Crystal & Symmetry & Case & experimental value & Method & Remark & V/N [Å3/atom] \\
\hline
monoclinic Zr$_3$HfS$_3$Se$_5$ & Cm & P = 2 GPa & - & GFN1-xTB (tight binding) & doubtful: it relaxed to a cell whose proportions differ from the given one's by over 8% & 22.7 \\
hexagonal CuLaSi & P6$_3$/mmc & -4.5% strain applied along the [11$\bar{2}$0] axis & unstrained CuLaSi (P63/mmc): volume = 21.41 Å³/atom (diffraction) & DFT (PBEsol) & - & 20.5 \\
cubic MoFr$_3$F$_6$ & Fm$\bar{3}$m & - & - & r2SCAN+U & - & 23.8 \\
B2 CoAl & Pm-3m & - & - & MS-B86bl & - & 11.4 \\
monoclinic Cu(OH)F (copper(II) hydroxyfluoride) & P2$_1$/c & - & volume = 9.87 Å³/atom (diffraction) & r2SCAN+U+rVV10 & - & 9.6 \\
tetragonal Sn$_2$MnCr$_3$ & P4mm & - & - & DFT (PBEsol) & - & 13.8 \\
orthorhombic C$_4$H$_4$Br$_2$O$_2$ & Pbca & - & volume = 13.82 Å³/atom (298 K, diffraction) & r2SCAN+rVV10 & - & 12.8 \\
monoclinic RuTlO$_4$ & P2/c & - & - & HSE06 hybrid DFT & - & 12.3 \\
monoclinic CaGeSe$_2$ & Pm & - & - & r2SCAN+rVV10 & - & 25.0 \\
hexagonal GaNiV$_4$C$_2$ & P$\bar{6}$m2 & - & - & MACE-MPA-0 (machine-learned potential) & - & 11.5 \\
orthorhombic B$_3$AlP$_3$As & Amm2 & - & - & SevenNet-0 (machine-learned potential) & - & 13.8 \\
trigonal Ti$_{14}$Sr$_3$N$_{21}$ & P3 & - & - & r2SCAN meta-GGA & - & 12.4 \\